DFT (r2SCAN) predicts that ScCu₄Sn (space group F-43m) has a magnetic moment per atom of 0.00 μ_B/atom.
DFT-PBEsol gives TiIrAl2 (space group I-4m2) a lowest q = 0 optical phonon frequency ν_opt (minus sign if imaginary) of 135.5 cm-1, an ab-plane electron-phonon resistivity at 300 K of 78.21 μΩ·cm, a 300 K lattice-scattering resistivity along c of 23.07 μΩ·cm, an electron-phonon interaction constant lambda of 0.709 and an average distance an electron travels between collisions at 300 K of 3.304 nm.
DFT-PBEsol gives Ti2AlC MAX phase (space group P63/mmc) a magnetic moment per atom of 0.00 μ_B/atom.
PET-OMat-S (machine-learned potential) predicts that AgCuSn2 (space group P-3m1) has a lowest q = 0 optical phonon frequency ν_opt (minus sign if imaginary) of 77.51 cm-1.
DFT (r2SCAN) gives Li2PtGe (space group F-43m) a mass density of 8.67 g cm⁻³, an atomization energy per atom of 3.84 eV atom⁻¹ and a DOS at E_F of 0.32 per eV per atom.
DFT (r2SCAN) predicts that KTiS₂ (space group P-3m1) has a direction-averaged resistivity scaling figure of merit (ρ_0λ) of 17.43 10⁻¹⁶ Ω m², a ρ_0λ within the basal plane of 11.94 10⁻¹⁶ Ω m², a ρλ along the c-axis of 216.1 10⁻¹⁶ Ω m², a Poisson's ratio (Voigt–Reuss–Hill average) of 0.248, a polycrystalline longitudinal sound velocity of 6.045 km/s and a polycrystalline transverse sound velocity of 3.500 km/s.
r2SCAN+rVV10 gives RbKSiS3 (space group C2/m) an ω_max(Γ) without LO-TO splitting of 596 cm-1, a phonon frequency ω of the strongest Raman-active mode with 120 < ω < 400 cm⁻¹ of 399 cm-1, a dS/dΩ of the strongest Raman line within 120–400 cm⁻¹ of 222.9 10⁻⁹ per cm and steradian, a differential Raman cross-section per unit volume summed over all non-LO lines between 120 and 400 cm⁻¹ of 443.4 10⁻⁹ per cm and steradian and an area of the most intense Raman band in the 120–400 cm⁻¹ range as a percentage of the full-spectrum area of 41 %.
DFT (r2SCAN) predicts that Mg2Ag2BiSb (space group P-4m2) has a calculated band-gap energy of 0.00 eV.
a constant relaxation time in r2SCAN with spin-orbit coupling predicts that cubic cesium potassium antimonide (temperature: 600, doping: 21) has a thermopower at 600 K for electron doping of 10²¹ cm⁻³ within the constant scattering time approximation of -59 uV/K and a Seebeck coefficient at 600 K and a hole concentration of 10²¹ cm⁻³ in the constant relaxation time approximation of 144 uV/K.
Experiment gives ZnO (wurtzite, P63mc) at ambient pressure an electron mass of 0.27 m_e. DFT (r2SCAN) predicts that rock-salt zinc oxide (space group Fm-3m) (pressure: 12 GPa) has an electron effective mass of 0.23 m0.
In the lab, MnScO3 (hexagonal YMnO3 type, P63cm) shows an ordered moment of 4 μB (for Mn, approximate, neutron diffraction). r2SCAN+U gives MnScO₃ (space group R3) a maximum local moment m_max of 4.15 μ_B, a saturation magnetisation μ_0M_s of 0.21 T and an energy gain of the FM state over the most stable alternative spin configuration of -17 meV per magnetic atom.
rSCAN predicts that InAlO₃ (space group R3m) has a ΔE_f of -2.60 eV atom⁻¹.
r2SCAN+U+rVV10 gives MnWCl₅ (space group C222₁) a maximum local moment m_max of 4.37 μ_B, a saturation magnetisation μ_0M_s of 0.00 T and an energy gain of the FM state over the most stable alternative spin configuration of -179 meV per magnetic atom.
a switching path (energies and Berry phases in r2SCAN+rVV10) gives Ag₂CdGeS₄ (space group Pna2₁) an ideal polarisation reversal field of 54.2 MV/cm.
DFT-PBE predicts that NbMo₂CN₂ (space group P-6m2) has a ΔE_f of -0.62 eV atom⁻¹.
In experiments on TaCl4 (C2/m), the density is 4.32 g/cm³ (monoclinic, X-ray density). DFT (r2SCAN) predicts that tantalum tetrachloride (space group C2/m) has a mass density of 4.09 g cm⁻³, a signed distance to the hull of all other phases (positive above) of 16 meV per atom and an atomization energy per atom of 4.20 eV atom⁻¹.
Experiment gives VO2 (P42/mnm) a density of 4.65 g/cm³ (C4 (rutile type)). Experiment gives VO2 (P21/c) a cohesive energy of 5.96 eV per atom (heats of formation). DFT (r2SCAN) gives rutile vanadium dioxide a mass density of 4.72 g cm⁻³, an atomization energy per atom of 6.08 eV atom⁻¹ and a DOS at E_F of 0.43 per eV per atom.
Measurements on NaI (Fm-3m) find a = 6.47 Å (fcc, 298 K) and a density of 3.667 g/cm³ (NaCl type, 293 K, X-ray). DFT-PBEsol predicts that NaI (space group Fm-3m) has a length of lattice vector a of 6.408 angstrom, a mass density of 3.784 g cm⁻³ and a mean nearest-neighbour (NN) spacing of 3.204 angstrom.
DFT (r2SCAN) gives AlBPSb (space group P3m1) (pressure: 3 GPa) a mean atomic volume of 18.9 Å^3/atom.
DFT (LDA) gives SrMg₂N₂ (space group P-3m1) (biaxial ε_∥ = +1.6%, (0001) plane) a mean atomic volume of 14.1 Å^3/atom.
r2SCAN+rVV10 predicts that KYO2 (space group P63/mmc) has a ΔE_f of -3.07 eV atom⁻¹.
In the lab, KN3 (I4/mcm) shows a highest zone-centre phonon of 2002 cm⁻¹ (infrared). r2SCAN, harmonic gives potassium azide (space group P4/mmm) a lowest zone-center optical phonon frequency from r2SCAN (imaginary modes shown as negative) of 86 cm-1, a highest Γ-point phonon frequency without LO-TO splitting (r2SCAN) of 2155 cm-1, a lowest cell-doubling phonon frequency (r2SCAN, negative if imaginary) of -33 cm-1, a softest unstable phonon frequency calculated with the r2SCAN functional (negative, or 0 if there is none) of -33 cm-1 and a highest phonon frequency calculated with r2SCAN of 2236 cm-1.
B3LYP predicts that calcite-type InBO3 (space group R-3c) has a calculated E_g^dir of 5.21 eV and a mass density of 5.36 g cm⁻³.
DFT (r2SCAN) predicts that Na3Hg (space group Fm-3m) has a magnetic moment per atom of 0.00 μ_B/atom.